DFT results

Formula & Space group & Case & Theory & Result & observed \\
\hline
Sm2Si2O7 & P-1 & - & DFT (r2SCAN) & elastic constant (C24) 0.4 GPa; elastic constant (C25) 1.4 GPa; elastic constant (C26) 10.6 GPa; elastic constant (C34) 2.7 GPa; elastic constant (C35) 34.2 GPa; elastic constant (C36) -1.1 GPa & - \\
YBiNi₂O₆ & R3 & T = 300 K & r2SCAN+U & lattice thermal conductivity 8.3 W/(m K); isotopically pure lattice thermal conductivity 8.4 W/(m K); lattice thermal conductivity in 100 nm grains 4.6 W/(m K); lattice thermal diffusivity 3.0 mm²/s; isochoric heat capacity 2.77 MJ/(m³ K); heat capacity weighted anharmonic linewidth percent of frequency 1.7 & - \\
low-cristobalite AlPO₄ & - & - & hybrid DFT (HSE06) & electronic permittivity 2.11; refractive index 1.45; birefringence 0.003; reflectance below the gap 0.034; electronic polarisability 5.69 Å³ per formula unit & AlPO4 (P3221): electronic permittivity = 2.35 (along c, optical value quoted from Weber's handbook); AlPO4 (berlinite, P3121): refractive index = 1.524 (at 589 nm) \\
Ti6Ga2C & P-3m1 & - & DFT (r2SCAN) & shear modulus 74 GPa; Young's modulus 187 GPa & - \\
Mn₆Co₅Ni & Immm & - & MEAM (force field) & volume 11 Å³ per atom & - \\
Y3Pd3Ga8 & Immm & - & DFT (r2SCAN) & plasma frequency 3.11 eV; rms Fermi velocity 4.17 ×10⁵ m/s; resistivity times mean free path 24.3 ×10⁻¹⁶ Ω m²; lowest plasma frequency 2.77 eV; highest plasma frequency 3.44 eV; resistivity times mean free path along best axis 20.8 ×10⁻¹⁶ Ω m² & - \\
C₂₆H₃₁NO₃ & P1 & - & r2SCAN+rVV10 & bulk over shear modulus 2.45; longitudinal sound speed 3.92 km/s; transverse sound speed 2.01 km/s; mean sound speed 2.25 km/s; Debye temperature 329 K; minimum lattice thermal conductivity 1.1 W/(m K) & - \\
CdZnS₂(100) surface & Pmc2₁ & top layer CdS, then ZnS, from the bulk band edges & hybrid DFT (HSE06) & surface electron affinity 3.8 eV & - \\
MgCN₂ & R3̄m & biaxial ε∥ = -1%, (112̄0) plane & DFT (r2SCAN) & lowest optical phonon at the zone centre (negative if imaginary) 268.4 cm⁻¹ & - \\
InS & I4/mmm & - & DFT (r2SCAN) & percent change of axes for 1 percent of volume (a) 0.37; percent change of axes for 1 percent of volume (c) 0.26 & - \\
epsilon-VO(PO4) & Cc & Pb on P's site & r2SCAN, against HSE06's band edges & defect's donor level, below the conduction-band bottom 2.04 eV; defect's acceptor level, above the valence-band top 1.27 eV; defect's deepest level, from the nearer band edge 1.27 eV & - \\
ScMgPdGa & F-43m & - & hybrid DFT (HSE06) & theoretical band gap 0.0 eV & - \\